First-principles data

Compound & Space group & Theory & Result & observed \\
\hline
lacunar spinel GaNb4S8 & - & r2SCANh & lattice parameter a 10.008 angstrom & a = 9.987 Å (50 K, diffraction) \\
ordered YAs0.25P0.75 & #65 & r²SCAN & G 62.4 GPa; Young's modulus E 151 GPa; transverse contraction ratio 0.21; density 4.65 g/cm3; bulk modulus of elasticity 87.6 GPa; A_U 0.37 & - \\